{"compound": "trigonal Ta6BaCsCl18", "space_group": "P-31c, #163", "method": "r2SCAN+rVV10", "mean Bader charge (Cs) [e]": 0.90, "mean Bader charge (Ba) [e]": 1.64, "mean Bader charge (Ta) [e]": 1.50, "mean Bader charge (Cl) [e]": -0.64}
{"compound": "monoclinic Cu2NaCs2Cl6", "space_group": "C2/m, #12", "method": "r2SCAN+rVV10", "formation energy [eV/atom]": -1.58}
{"compound": "orthorhombic Sr3BaSbBr5", "space_group": "Imm2, #44", "method": "r²SCAN", "static dielectric constant": 8.4}
{"compound": "tetragonal InTiSc2C", "space_group": "P4/mmm, #123", "method": "r²SCAN", "volume [Å³/atom]": 17.4}
{"compound": "monoclinic V3La2Sr6LiO16", "space_group": "Cm, #8", "method": "r2SCAN+U", "energy of a vacancy of O in a face [eV]": 3.32}
{"compound": "monoclinic TiCr2S4", "space_group": "C2/m, #12", "method": "r²SCAN", "magnetic moment [μB/atom]": 1.14}
{"compound": "PtRh", "system": "slab model of the (10-11) surface, thickness ≈ 9 Å, indexed as {533} in the underlying cubic cell, Co substituted for the outermost Pt", "method": "HSE06", "density of states within about 0.2 eV of the Fermi level [states/eV per atom]": 0.537, "spin polarisation near the Fermi level [%]": -41.74, "largest spin moment on one atom [μB]": 2.486}
{"compound": "TlP5", "space_group": "Pmc21", "system": "at 300 K", "method": "r²SCAN", "lattice thermal conductivity within one 100 nm grain (a) [W/(m K)]": 1.8, "lattice thermal conductivity within one 100 nm grain (b) [W/(m K)]": 0.16, "lattice thermal conductivity within one 100 nm grain (c) [W/(m K)]": 0.39}
{"compound": "Rb2RhU3O12", "space_group": "R-3m", "method": "r²SCAN", "electron density of states mass [m_e]": 9.9, "effective density of conduction states at 300 K [per cm³]": 7.8e+20, "distance to the next conduction band of its spin [eV]": 1.04, "hole mass [m_e]": 4.0, "hole density of states mass [m_e]": 5.7, "effective density of valence states at 300 K [per cm³]": 3.4e+20}
{"compound": "La2W2O9", "space_group": "P-1", "system": "Na substituting for La (site 1 of 2), 1 in 4", "method": "HSE06", "lattice constant a [Å]": 7.119, "lattice constant b [Å]": 7.496, "lattice constant c [Å]": 7.267, "mean distance from the doped site to its 9 nearest neighbours [Å]": 2.773, "change in volume per atom [%]": 2.621}
{"compound": "monoclinic Bi5Sc6Te", "space_group": "C2/m, #12", "method": "r2SCAN+rVV10", "plasma frequency [eV]": 2.93, "rms Fermi velocity [×10⁵ m/s]": 5.77, "resistivity times mean free path [×10⁻¹⁶ Ω m²]": 33.9, "lowest plasma frequency [eV]": 2.88, "highest plasma frequency [eV]": 3.00, "resistivity times mean free path along best axis [×10⁻¹⁶ Ω m²]": 31.8}
{"compound": "scheelite-type TcKO4", "space_group": "I41/a, #88", "method": "HSE06", "calculated least direct gap [eV]": 4.77, "calculated band gap with spin-orbit coupling [eV]": 4.76}
{"compound": "PbTa3S6", "space_group": "P63/mcm", "method": "r²SCAN", "unscreened plasma energy of free electrons [eV]": 2.29, "least unscreened plasma energy over polarisations [eV]": 0.68, "lowest plasmon [eV]": 0.85, "interband onset [eV]": 0.38, "width of clear window above plasmon [eV]": 0.50, "sunlight absorbed by an opaque piece [%]": 68}
{"compound": "AlGdO3 perovskite", "space_group": "Pnma, #62", "method": "hybrid HSE06, quasi-harmonic to first order", "mean linear thermal expansion at 300 K by HSE06 [10⁻⁶/K]": 6.9, "mean linear thermal expansion from 300 to 1000 K by HSE06 [10⁻⁶/K]": 8.6, "mean Grüneisen parameter at 300 K by HSE06": 1.38, "thermal pressure coefficient at 300 K by HSE06 [MPa/K]": 4.04}
{"compound": "triclinic C10H8CdClN3O2", "space_group": "P-1, #2", "method": "r2SCAN+rVV10", "electrons per atom (filled shells, Cd 4d)": 10, "band centre from the valence band top (filled shells, Cd 4d) [eV]": -6.71, "electrons per atom (filled shells, C 2p)": 2.7, "band centre from the valence band top (filled shells, C 2p) [eV]": -5.12, "electrons per atom (filled shells, O 2p)": 4.7, "band centre from the valence band top (filled shells, O 2p) [eV]": -2.97}
{"compound": "orthorhombic AuRbS2", "space_group": "Cmcm, #63", "method": "DD-r2SCANH", "calculated smallest direct gap [eV]": 3.111}
{"compound": "monoclinic PaCo2Rb3O6", "space_group": "C2/m, #12", "method": "r2SCAN+U", "volume [Å³/atom]": 15.2}
{"compound": "orthorhombic Ag3PS4", "space_group": "Pmn21, #31", "method": "QSGW with the vertex", "band gap by QSGW with the vertex [eV]": 2.63, "least direct gap by QSGW with the vertex [eV]": 2.63, "lab value": "band gap = 2.43 eV (powder, diffuse reflectance), optical gap = 2.43 eV (at room temperature, by diffuse reflectance)"}
{"compound": "tetragonal Ga4Re3MnSi4", "space_group": "I4mm, #107", "system": "uniaxial strain ∥ [110]: +3%", "method": "PBEsol", "lowest optical phonon at the zone centre (negative if imaginary) [cm⁻¹]": 100.7}
{"compound": "monoclinic Al5NiAgBa", "space_group": "C2/c, #15", "method": "PBEsol+DMFT", "largest lasting moment of a d shell in the paramagnet [μB]": 0.024, "largest instantaneous moment of a d shell [μB]": 0.943, "mass enhancement of the quasiparticles": 1.035}
{"compound": "orthorhombic VCa2O4", "space_group": "Pbam, #55", "method": "r2SCAN+U", "hole mass (along c) [m_e]": 1.1, "hole mass (along a) [m_e]": 4.7}
{"compound": "triclinic RhFeCa2O6", "space_group": "P-1, #2", "method": "r2SCAN+U", "bulk modulus [GPa]": 172}
{"compound": "monoclinic MnCl2·4H2O", "space_group": "P21/c, #14", "method": "r2SCAN+U+rVV10 shifted to the HSE06 gap", "refractive index at long wavelengths": 1.61, "electronic permittivity": 2.60, "refractive index at 589 nm": 1.63, "birefringence at long wavelengths": 0.051, "birefringence at 589 nm": 0.054, "Abbe number": 54, "lab value": "refractive index = 1.575 (monoclinic, at 589 nm, anisotropic crystal)"}
{"compound": "Bi3Mn4O12(NO3)", "space_group": "P312", "method": "r2SCAN+U+rVV10 shifted to the HSE06 gap", "refractive index at 589 nm (across c)": 2.61, "refractive index at 589 nm (along c)": 2.48}
{"compound": "pharmacolite (CaHAsO4·2H2O)", "method": "r2SCAN+rVV10 and r2SCAN", "remark": "signs depend on the cell's orientation", "piezoelectric strain coefficient (d11) [pC/N]": 1.1, "piezoelectric strain coefficient (d12) [pC/N]": -0.9, "piezoelectric strain coefficient (d13) [pC/N]": 0.9, "piezoelectric strain coefficient (d15) [pC/N]": 2.5, "piezoelectric strain coefficient (d24) [pC/N]": -0.8, "piezoelectric strain coefficient (d26) [pC/N]": -0.3}
{"compound": "monoclinic Co5Te4O12Br2", "space_group": "C2/c, #15", "method": "HSE06", "sizes of the largest moments within atomic spheres (Co) [μB]": 2.60}
{"compound": "cubic Rh7Mg4P6", "space_group": "Im-3m, #229", "method": "r²SCAN", "interband ε2 (3 eV)": 17, "interband ε2 (5 eV)": 6.7}
{"compound": "orthorhombic TlBF4", "space_group": "Pnma, #62", "method": "r²SCAN", "electrons per atom (filled shells, Tl 6s)": 1.9, "band centre from the valence band top (filled shells, Tl 6s) [eV]": -0.95, "electrons per atom (filled shells, Tl 6p)": 0.3, "band centre from the valence band top (filled shells, Tl 6p) [eV]": -3.38, "electrons per atom (filled shells, B 2p)": 0.8, "band centre from the valence band top (filled shells, B 2p) [eV]": -5.36}
{"compound": "tetragonal InAgSe2", "system": "at T = 300 K", "method": "r2SCAN+rVV10", "lattice thermal conductivity (a) [W/(m K)]": 0.54, "lattice thermal conductivity (b) [W/(m K)]": 0.54, "lattice thermal conductivity (c) [W/(m K)]": 0.52, "lab value": "thermal conductivity = 3 W/(m K) (chalcopyrite, 300 K), thermal conductivity = 3 W/(m K) (298 K)"}
{"compound": "trigonal Pd2Si", "space_group": "P31m, #157", "system": "Pd-site Fe (Fe(Pd)) (11-fold site), 1/18 substitution", "method": "TM", "remark": "doubtful: it includes the strain energy of another functional's geometry", "substitution energy [eV]": 1.24}
{"compound": "(101)-oriented monoclinic Ga4Mn3 surface", "space_group": "C2/m, #12", "method": "r²SCAN", "work function [eV]": 4.39}
{"compound": "amorphous gallium-sulfur (26 at.% Ga and 74 at.% S)", "method": "r2SCAN+rVV10", "remark": "a learned potential made the glass", "density [g/cm³]": 2.795, "Young's modulus [GPa]": 21.366, "mean coordination": 2.740, "mean bond length [Å]": 2.248, "formation energy [eV/atom]": -0.360}